compound & space group & system & functional & remark & result & observed \\
\hline
WMoS4 & P-6m2, no. 187 & +1.5% [0001] uniaxial strain, lateral dimensions fixed & rev-vdW-DF2 & - & lowest q = 0 optical phonon frequency ν_opt (minus sign if imaginary) 25.60 cm⁻¹ & - \\
inverse spinel CuFe2O4 & Imma & - & r2SCAN+U & - & mass per unit volume 5.35 g cm⁻³; signed distance to the hull of all other phases (positive above) 42 meV atom⁻¹ & CuFe2O4 (phase not stated): density 5.42 g/cm³ (X-ray density) \\
Fe2O3 & Pmn21, no. 31 & - & r2SCAN+U & - & saturation magnetization 0.00 T; magnetic energy difference ΔE = E_other − E_FM (lowest-energy other order) -184 meV per magnetic atom & Fe2O3 (γ, inverse spinel, Fd-3m): saturation magnetisation 0.519 T \\
ZnBeTe2 & P-4m2, no. 115 & - & r2SCAN+rVV10 & - & volume per atom 25.2 Å^3/atom & - \\
SiB4P3 & P-43m, no. 215 & - & PBEsol with the coupling to phonons & - & Sommerfeld coefficient 8.20 mJ/(mol K²) & - \\
Ga2TeSe & P-3m1, no. 164 & 2D form, 1 ML & PET-OMAD-S+D3(BJ) (machine-learned potential) & - & cleavage energy 0.49 J/m2 & - \\
Li2TiF6 & P-31m, no. 162 & - & r2SCAN & - & mass per unit volume 3.23 g cm⁻³; signed distance to the hull of all other phases (positive above) -51 meV atom⁻¹; cohesive energy per atom 4.96 eV/atom & - \\
CsCl-type LaIn & Pm-3m, no. 221 & - & r2SCAN & - & net spin moment 0.00 μ_B/atom & - \\
Lu2BiOF7 & Cm, no. 8 & - & HSE06 & - & calculated direct band gap 6.66 eV; mass per unit volume 7.43 g cm⁻³ & - \\
CsLaHf2O6 & P4/mmm, no. 123 & - & MACE-MPA-0 (machine-learned potential) & - & lowest q = 0 optical phonon frequency ν_opt (minus sign if imaginary) -78.28 cm⁻¹ & - \\
NbMoSe2S2 & P-6m2, no. 187 & - & LDA & - & DOS within ~0.4 eV of E_F 0.399 states/eV per atom & - \\
RuBe2 & P-62m, no. 189 & - & r2SCAN & - & mass per unit volume 6.94 g cm⁻³; cohesive energy per atom 5.06 eV/atom; DOS at E_F 0.099 per eV per atom & - \\
B2 YAu & Pm-3m, no. 221 & - & PBE & - & DOS within ~0.4 eV of E_F 0.685 states/eV per atom & - \\
Rb2Ga2As2O7 & P-3m1, no. 164 & - & DD-RSH-CAM with spin-orbit coupling & - & offset of the lowest direct gap above the band gap calculated with DD-RSH-CAM 0.07 eV & - \\
GaSbCl & P-3m1, no. 164 & - & r2SCAN+rVV10 & - & m_e* 0.14 m₀ & - \\
WOs3 & P63/mmc & - & PBE & - & heat of formation -0.06 eV/atom & - \\
LaIrO3 & Cmcm, no. 63 & - & r2SCAN & - & G 74 GPa; Young's modulus (Y) 197 GPa & - \\
VO2F & Cc, no. 9 & - & r2SCAN & - & mass per unit volume 3.47 g cm⁻³; cohesive energy per atom 5.45 eV/atom & - \\
2H-CuAlO2 & - & - & HSE06 & - & calculated E_g 3.54 eV & - \\
alpha-Sn & - & biaxially strained by +1.5% in the (110) plane & r2SCAN & - & calculated E_g 0.00 eV & unstrained Sn (α (gray tin), Fd-3m): band gap 0.0 eV (zero-gap) \\
SnHPO3·H2O & P1, no. 1 & - & HSE06 & - & calculated E_g 5.22 eV & - \\
Nb2RuC & P63/mmc, no. 194 & - & PBEsol & without LO-TO splitting & highest optical phonon frequency at Γ 648 cm⁻¹ & - \\
Cu2GaAlO4 & P2/m, no. 10 & external pressure of 10 GPa & PBE+D2 & - & calculated E_g 1.50 eV & CuAl0.5Ga0.5O2 (alloy, R-3m) at ambient pressure: band gap 2.84 eV (optical absorption) \\
MgBeSiO4 & I-4 & - & r2SCAN & - & heat of formation -3.00 eV/atom & - \\